Simulation summary

- α′-Ag3In (space group Pm-3m): BEEF-vdW cell volume per atom 19.8 Å³/atom; vs observed: volume 17.79 Å³/atom (diffraction)
- As1 O5 Sb1 (space group No. 5): r2SCAN+rVV10 cell volume per atom 10.4 Å³/atom; vs observed: As1 O5 Sb1 (P212121): volume 14.04 Å³/atom (diffraction)